Calculated properties

ordered MgGa4.5Al0.5 in P4/mmm by r2SCAN -> volume 18 Å³ per atom
Sc2Zr2SbAs in I4mm by r2SCAN -> mean interband ε2 from 800 to 2500 nm 32
LiMn2O4 in Imma by r²SCAN+U -> bulk modulus 132 GPa; vs lab value: LiMn2O4 (cubic spinel, Fd-3m): bulk modulus 119 GPa (powder, 300 K, high-pressure synchrotron XRD)
CaMg3Au2 intermetallic in Pmc21 by r2SCAN -> permittivity at 633 nm (ε1) -14, permittivity at 633 nm (ε2) 14
hafnium titanium carbide (Hf5Ti2C7) in P-1, P_C defect (site 2 of 4), 1 of 14 replaced by MACE-MPA-0 (machine-learned potential) -> substitution energy 1.0 eV
nickel titanium oxide (NiTi2O5) in Cmcm by SevenNet-l3i5 (machine-learned potential) -> shear modulus (Hill average) 58.59 GPa, Young's modulus (Hill average) 156.8 GPa, Poisson's ratio (Hill average) 0.338, longitudinal speed of sound in a polycrystal 7.558 km/s, transverse speed of sound in a polycrystal 3.736 km/s, elastic Debye temperature 551.7 K
sodium calcium vanadium fluoride (NaCaVF6) in P42nm by HSE06 -> sizes of the largest moments within atomic spheres (V) 1.55 μB
Sr2ZnAsSb in Cmc21 by HSE06 -> lattice constant a 4.439 Å, lattice constant b 18.61 Å, lattice constant c 7.343 Å, density 4.788 g/cm³, mean distance to the nearest neighbour 2.783 Å